1. BaZrS3 [Cmmm]: DSH theoretical E_gap 1.62 eV; vs observed: BaZrS3 (Pnma): band gap 1.78 eV (powder, diffuse reflectance)